cubic Rb2PtCl6(100)/cubic MgTe2(100) heterointerface by r2SCAN+rVV10 with HSE06 band edges → valence band offset ΔEv (positive if lower in MgTe2) -2.02 eV, conduction band offset ΔEc (positive if lower in MgTe2) -0.747 eV
K2GeH2 [No. 2], (01-1) surface plane by r2SCAN meta-GGA → surface energy σ 0.15 J/m^2
NH4BePO4 [No. 33] by r2SCAN meta-GGA (remark: signs depend on the cell's orientation) → Pockels tensor component r13 (electronic part) -0.14 pm/V, Pockels tensor component r33 (electronic part) 0.17 pm/V, Pockels tensor component r42 (electronic part) -0.27 pm/V, Pockels tensor component r23 (electronic part) -0.27 pm/V, Pockels tensor component r51 (electronic part) -0.14 pm/V
C12H24Br2FeN24O6 [No. 2] by r2SCAN+rVV10 → formation energy -0.12 eV atom⁻¹
CrI3 [R-3], at 300 K by r2SCAN+U+rVV10 → lattice contribution to the thermal conductivity parallel to a 3.3 W/m·K, lattice thermal conductivity κl in the b direction 3.3 W/m·K, phonon thermal conductivity parallel to c 0.63 W/m·K
FeAl3 [No. 136], calculated at 300 K by r2SCAN meta-GGA → phonon frequency below which 50% of the heat is carried for a grain size of 100 nm 110 cm-1, phonon frequency below which 90% of the heat is carried for a grain size of 100 nm 261 cm-1
CrSb2S4Br [No. 12] by r2SCAN+rVV10 → distance to the convex hull 30 meV per atom, crystal binding energy relative to isolated atoms 3.50 eV atom⁻¹, density 4.58 g cm⁻³, ΔEf with SOC -0.601 eV atom⁻¹
Li3BS3 [No. 62], N atom occupying a S lattice site (N_{S}), on the 8d position, fractional coordinates 0.08, 0.59, 0.24 by r2SCAN with HSE06 band edges → emission bandwidth at 300 K for electron capture by a center of charge 0 0.71 eV
Cs2Te3 [No. 36], CB electrons by HSE06 + spin-orbit coupling → Seebeck coefficient α for a doping density of 1e+18/cm³ at 300 K -445 μV K⁻¹, Seebeck coefficient α for a doping density of 1e+19/cm³ at 300 K -251 μV K⁻¹, Seebeck coefficient α for a doping density of 1e+20/cm³ at 300 K -91 μV K⁻¹, Seebeck coefficient α for a doping density of 1e+21/cm³ at 300 K -16 μV K⁻¹
GeSiO4 [I41md], -1% uniaxial strain along [110] by G0W0+BSE → refractive index at 589 nm including excitonic effects 1.900
MoTe2 [No. 187] by r2SCAN+rVV10 → volume per atom 28.3 A^3/atom [measured: MoTe2 (P63/mmc): volume 24.96 Å³/atom (diffraction)]
Ba2YGaTe5 [No. 36], Si atom occupying a Ga lattice site (Si_{Ga}) by HSE06 hybrid DFT → ε(1+/0) − Ev 0.74 eV, donor ionization energy (1+/0) 0.34 eV
LiSnCl3 [R3c] by r2SCAN+rVV10 → EFG tensor eigenvalue Vzz for Cl 8.52 ×10²¹ V/m², quadrupole asymmetry parameter for chlorine 0.32, magnitude of the Cl quadrupole coupling constant 16.8 MHz, highest ν_NQR(Cl) 8.56 MHz
Ba2Au4In3Ga [No. 115] by r2SCAN meta-GGA → per-atom electron population of the occupied Ba(5p) states 6.0, occupied Ba 5p band centre relative to EF -13.75 eV, per-atom electron population of the occupied Au(5d) states 9.6, occupied Au 5d band centre relative to EF -4.73 eV, per-atom electron population of the occupied In(5s) states 1.5, occupied In 5s band centre relative to EF -5.44 eV
(H3O)C2O2Cl3·5H2O [No. 2] by r2SCAN+rVV10 → mean Bader atomic volume of carbon 5.2 Å³, mean Bader atomic volume of hydrogen 1.6 Å³, mean Bader atomic volume of oxygen 18.1 Å³, mean Bader atomic volume of chlorine 28.2 Å³
Hf6AuAs2 [No. 189] by r2SCAN meta-GGA → distance between the nearest hafnium and gold atoms 2.69 Å, distance between the nearest hafnium and arsenic atoms 2.79 Å